DFT results

## RbTl3IBr3 [Pm-3m]
r2SCAN+rVV10 results
average volume per atom: 38.6 Å³/atom

## ZrMo3 intermetallic [Pm-3n], (110) facet
r2SCAN results
γ_surf: 1.91 J/m2

## Li2BaSrBi2 [P-3m1]
r2SCAN results
E_f: -1.02 eV/atom

## cubic sodium sulfide
PBEsol results
lowest q = 0 optical phonon frequency ν_opt (minus sign if imaginary): 188.6 cm^-1
κ_l,avg (300 K): 5.725 W/m-K
mean κ_lat of the monoisotopic crystal at room temperature: 5.741 W/m-K

## WB2Se2S2 [P3m1]
rev-vdW-DF2 results
average volume per atom: 16.7 Å³/atom

## lithium yttrium scandium oxide Li2YScO4 [I-4m2]
r2SCAN results
crystallographic density D_x: 3.84 g/cm3
energy relative to competing phases: 41 meV atom⁻¹
E_coh: 6.00 eV/atom

## ordered In0.75Ga0.25Sb [P3m1], biaxially strained by +4.5% in the (0001) plane, cell otherwise fixed
TPSS results
remark: doubtful
average DOS within approximately ±0.2 eV of the Fermi level: 0.047 states/eV per atom

## iron gallium fluoride FeGa2F9 [P-3m1]
r2SCAN+U results
crystallographic density D_x: 3.71 g/cm3
energy relative to competing phases: 28 meV atom⁻¹

## barium platinum carbide BaPtC3 [P6/mmm]
r2SCAN, harmonic results
lowest zone-center optical phonon frequency from r2SCAN (imaginary modes shown as negative): 55 cm^-1
r2SCAN maximum zone-center phonon frequency without the nonanalytic correction: 1394 cm^-1
ω_min at cell-doubling q-points (r2SCAN, negative if imaginary): 11 cm^-1
r2SCAN imaginary soft-mode frequency (most negative value, 0 if none): 0 cm^-1
upper limit of the r2SCAN phonon spectrum: 1441 cm^-1
mean phonon wavenumber at the r²SCAN level: 556 cm^-1

## SnSSe [P2_1/m], free-standing 2D crystal, layer number N = 1
PBE+D3(BJ) results
cleavage energy E_cl: 0.33 J/m2

## strontium fluoroiodide (SrIF) [P4/nmm]
r2SCAN+rVV10 results
modulus of elasticity in shear: 17 GPa
tensile modulus: 41 GPa

## LuCd2 [P6/mmm]
PBEsol results
phonon-limited resistivity along the most conductive direction at room temperature: 12.67 μΩ cm
ratio of the resistivity along the least conductive direction to that along the most conductive: 1.39
ρ_ph(77 K) from Ziman's resistivity formula: 3.44 μΩ cm
temperature coefficient of resistivity (TCR) due to electron-phonon scattering at room temperature: 0.34 % per K
Drude scattering time τ at room temperature: 8.9 fs
DFT-PBEsol intraband plasma frequency: 5.94 eV

## rubidium nickel tribromide (RbNiBr3) [P6_3/mmc]
r2SCAN results
average volume per atom: 29.3 Å³/atom
measured: volume 28.40 Å³/atom (diffraction)

## AuTeCl [P-3]
r2SCAN+D4 results
E_f: -0.35 eV/atom

## nickel iron sulfide Ni8FeS8 [Fm-3m]
r2SCAN results
average volume per atom: 14.7 Å³/atom

## barium rhodium silicide BaRhSi3 [I4mm]
r2SCAN results
mean absorption cross section per unit volume of a small sphere in water at wavelengths from 700 to 1350 nm: 5.1 μm² per μm³
mean absorption cross section per unit volume of a small sphere in water at wavelengths from 400 to 700 nm: 19.1 μm² per μm³